Calculated properties

At the r2SCAN meta-GGA level, LaCuCmO4 [I4mm, #107] shows an average volume per atom of 14 Å3/atom.
At the PET-OMAD-S (machine-learned potential) level, Ga5P2As3 [I-4m2] shows an average volume per atom of 22 Å3/atom.
According to r2SCAN meta-GGA, ordered W0.25Mo0.75 [Pm-3n, #223] has an average volume per atom of 16 Å3/atom.
According to CHGNet 0.3.0 (machine-learned potential), Ca5B3O9F [Cm, #8] (at 6 GPa) has an average volume per atom of 12 Å3/atom. Experiment gives Ca5B3O9F (Cm) at ambient pressure a volume of 12.59 Å³/atom (diffraction).
At the MACE-MPA-0 (machine-learned potential) level, Y4SiAs2Se [I-4m2] shows an average volume per atom of 25 Å3/atom.
At the r²SCAN+U level, NiPtO2 [R-3m] shows an average volume per atom of 11 Å3/atom.
According to HSE06 hybrid DFT, Ag4TiGeS6 [P1, #1] has an average volume per atom of 23 Å3/atom.
According to r2SCAN meta-GGA, VPd6Au5 [Cmmm] has an average volume per atom of 16 Å3/atom.
At the r2SCAN meta-GGA level, PtCuAl3 [P21/m] shows an average volume per atom of 15 Å3/atom.
At the r2SCAN meta-GGA level, a random alloy of Ag0.367Cu0.633GaO2 [R-3m, #166] shows an average volume per atom of 11 Å3/atom.
At the r2SCAN meta-GGA level, YNi2Ga3 [Cmcm, #63] shows an average volume per atom of 16 Å3/atom.
According to HSE06 hybrid DFT, ordered Cd0.5Zn0.5S [Pna21, #33] has an average volume per atom of 23 Å3/atom.